Calculations on hexagonal GaInO$_{3}$ (P6$_{3}$/mmc, hexagonal) (+1.5% shear strain between [1-100] and [0001]) with M06-HF yield a computed smallest valence-to-conduction band gap at the same k-point of 11.68 eV. Experiment gives unstrained GaInO3 (β-Ga2O3 type, C2/m) a band gap of 3.3 eV (approximate). With HSE06, we obtain for stannite CdCu$_{2}$SiTe$_{4}$ a computed smallest valence-to-conduction band gap at the same k-point of 1.316 eV. Calculations on cubic potassium metatantalate (+1.5% biaxial strain in the (110) plane) with DD-r2SCANH yield a computed smallest valence-to-conduction band gap at the same k-point of 4.487 eV. When unstrained KTaO3 (Pm-3m) is measured, the smallest direct gap is 4.35 eV (single crystal, spectroscopic ellipsometry). Calculations on C$_{6}$H$_{12}$N$_{2}$PdS$_{4}$ (P$\bar{1}$, triclinic) (-1% biaxial strain in the (100) plane) with r2SCAN+rVV10 yield a computed smallest valence-to-conduction band gap at the same k-point of 2.458 eV. With LDA, we obtain for CdMgSe$_{2}$ (P3m1, trigonal) (+3.6% shear strain between [11-20] and [1-100]) a computed smallest valence-to-conduction band gap at the same k-point of 0.927 eV. Calculations on As$_{2}$O$_{8}$Pb$_{3}$ (C2/m, monoclinic) with HSEsol yield a computed smallest valence-to-conduction band gap at the same k-point of 4.435 eV. Calculations on a (010)-oriented Ga$_{2}$In$_{3}$P$_{4}$Sb surface (Cm, monoclinic) (6.2 Å film) with r2SCAN+D3(BJ)-ATM yield a computed smallest valence-to-conduction band gap at the same k-point of 0.945 eV. With r2SCAN, we obtain for CoH$_{5}$Sr$_{2}$ (I4mm, tetragonal) a computed smallest valence-to-conduction band gap at the same k-point of 0.439 eV. Calculations on BeO (P42/mnm) (-1% biaxial strain in the (110) plane) with evGW@r2SCAN yield a computed smallest valence-to-conduction band gap at the same k-point of 11.21 eV. Experimentally, unstrained BeO (wurtzite, P63mc) has a band gap of 10.5 eV (approximate value). Calculations on Cu$_{2}$HgS$_{2}$Te$_{2}$Zr (C2, monoclinic) with HSE06 yield a computed smallest valence-to-conduction band gap at the same k-point of 1.136 eV. With DD-PBE0, we obtain for HfLa$_{2}$O$_{7}$Zr (Cm, monoclinic) (at 15 GPa) a computed smallest valence-to-conduction band gap at the same k-point of 5.146 eV. With CAM-B3LYP, we obtain for La$_{2}$O$_{5}$Te$_{2}$Zr$_{2}$ (I4/mmm, tetragonal) (at 6 GPa) a computed smallest valence-to-conduction band gap at the same k-point of 4.176 eV. With revM06, we obtain for CaNa$_{2}$Se$_{2}$ (P$\bar{3}$m1, trigonal) a computed smallest valence-to-conduction band gap at the same k-point of 4.744 eV. Calculations on OS$_{3}$Sc$_{2}$Sr (Cmc2$_{1}$, orthorhombic) (+2.25% biaxial strain in the (001) plane) with r2SCAN yield a computed smallest valence-to-conduction band gap at the same k-point of 1.681 eV. With HSE06+D3(BJ), we obtain for C$_{2}$H$_{2}$N$_{2}$S$_{2}$ (Pbca, orthorhombic) (at 1.5 GPa) a computed smallest valence-to-conduction band gap at the same k-point of 3.761 eV. Calculations on BeTe$_{2}$Zn (R3m, rhombohedral) (-1.2% biaxial strain in the (0001) plane) with r2SCAN0 yield a computed smallest valence-to-conduction band gap at the same k-point of 4.023 eV.